Calculated properties

Crystal & Symmetry & Case & Theory & Remark & Result & observed \\
\hline
PdNiPb2O6 & R3 & - & HSE06 hybrid DFT & - & calculated direct gap E_g^dir 1.25 eV; calculated E_g^SOC 1.15 eV & - \\
V2BaO6 & C2/m & - & HSE06 hybrid DFT & - & calculated direct gap E_g^dir 4.55 eV; calculated E_g^SOC 4.53 eV & - \\
Cr3CoNa3O8 & R-3m & - & HSE06 hybrid DFT & - & calculated direct gap E_g^dir 2.12 eV & - \\
InCs2H5 & P4/mmm & - & HSE06 hybrid DFT & - & calculated direct gap E_g^dir 2.93 eV; calculated E_g^SOC 2.52 eV & - \\
LuP3O9 & Cc & - & r2SCAN meta-GGA & - & calculated direct gap E_g^dir 6.39 eV & - \\
SnIn2CaBr6 & R3 & - & HSE06 hybrid DFT & - & calculated direct gap E_g^dir 3.46 eV; calculated E_g^SOC 3.41 eV; calculated minimum direct band gap with spin-orbit coupling 3.41 eV & - \\
NiTl2Li3O6 & C2/m & - & HSE06 hybrid DFT & - & calculated direct gap E_g^dir 2.23 eV; calculated E_g^SOC 2.03 eV & - \\
HfSiTe3 & Pnma & - & HSE06 hybrid DFT & - & calculated direct gap E_g^dir 0.40 eV & - \\
Bi2MnScO6 & C2/c & - & HSE06 hybrid DFT & - & calculated direct gap E_g^dir 3.46 eV; ρ_calc 7.79 g/cm^3; energy relative to the most stable decomposition products 50 meV/atom & - \\
YGdH2I4 & P-6m2 & - & HSE06 hybrid DFT & - & calculated direct gap E_g^dir 3.84 eV; calculated E_g^SOC 3.36 eV & - \\
ZnBr2·2H2O & Immm & - & HSE06 hybrid DFT & - & calculated direct gap E_g^dir 5.04 eV; calculated E_g^SOC 4.90 eV; calculated minimum direct band gap with spin-orbit coupling 4.90 eV & - \\
C6H16Ag2Br4N2 & P2_1/c & - & HSE06 hybrid DFT & - & calculated direct gap E_g^dir 4.07 eV; calculated E_g^SOC 4.04 eV & - \\
Al3AuFe3Cs4H18 & R3 & - & HSE06 hybrid DFT & - & calculated direct gap E_g^dir 2.52 eV; calculated E_g^SOC 2.28 eV & - \\
TlNa2Sb & Fm-3m & - & HSE06 hybrid DFT & - & calculated direct gap E_g^dir 0.82 eV; calculated E_g^SOC 0.35 eV & - \\
PbCoSe2O6 & Pna2_1 & - & HSE06 hybrid DFT & - & calculated direct gap E_g^dir 4.06 eV; calculated E_g^SOC 3.63 eV & - \\
SrMnSe2O8 & R-3 & - & r2SCAN+U & - & calculated direct gap E_g^dir 3.01 eV & - \\
Np2BaS4 & Cmcm & - & HSE06 hybrid DFT & - & calculated direct gap E_g^dir 0.55 eV & - \\
SrY2GeN4 & Cmcm & - & HSE06 hybrid DFT & - & calculated direct gap E_g^dir 2.21 eV; calculated E_g^SOC 2.11 eV & - \\
VTl3Cs3Br8 & R-3m & - & HSE06 hybrid DFT & - & calculated direct gap E_g^dir 3.38 eV; calculated E_g^SOC 3.01 eV & - \\
Mg2BaO3 & Cmc2_1 & - & HSE06 hybrid DFT & - & calculated direct gap E_g^dir 5.18 eV; calculated E_g^SOC 5.06 eV & - \\
YCeO2Se & Cm & - & HSE06 hybrid DFT & - & calculated direct gap E_g^dir 3.14 eV & - \\
CaNH & Pnma & - & HSE06 hybrid DFT & - & calculated direct gap E_g^dir 2.67 eV; calculated E_g^SOC 2.67 eV & - \\
K3CdB5O10 & P21/c & - & rev-vdW-DF2 & - & calculated direct gap E_g^dir 3.87 eV & - \\
HfGa2MgO6 & R3 & - & HSE06 hybrid DFT & - & calculated direct gap E_g^dir 5.48 eV; calculated E_g^SOC 5.41 eV; calculated minimum direct band gap with spin-orbit coupling 5.45 eV & - \\
RhSrF6 & R-3 & - & HSE06 hybrid DFT & - & calculated direct gap E_g^dir 2.37 eV & - \\
IrGd6O12 & R-3 & - & HSE06 hybrid DFT & - & calculated direct gap E_g^dir 2.12 eV & - \\
MnH10C8O12 & P-1 & - & r2SCAN+U+rVV10 & - & calculated direct gap E_g^dir 2.89 eV & - \\
YErO2Se & P3m1 & - & HSE06 hybrid DFT & 4f levels left out & calculated direct gap E_g^dir 3.32 eV & - \\
MgCuNaTe2 & P3m1 & - & HSEsol & - & calculated direct gap E_g^dir 1.91 eV; calculated E_g^SOC 1.73 eV; ρ_calc 4.56 g/cm^3; energy relative to the most stable decomposition products 5 meV/atom & - \\
chalcopyrite CdSiAs2 & I-42d & on the r2SCAN structure & G₀W₀@PBE & - & calculated direct gap E_g^dir 1.24 eV & band gap = 1.6 eV \\
BeCe2S4 & P2_1/m & - & HSE06 hybrid DFT & - & calculated direct gap E_g^dir 1.92 eV & - \\
C6H12Cl2GeSe2 & Cmc2_1 & - & HSE06 hybrid DFT & - & calculated direct gap E_g^dir 3.35 eV; calculated E_g^SOC 3.27 eV & - \\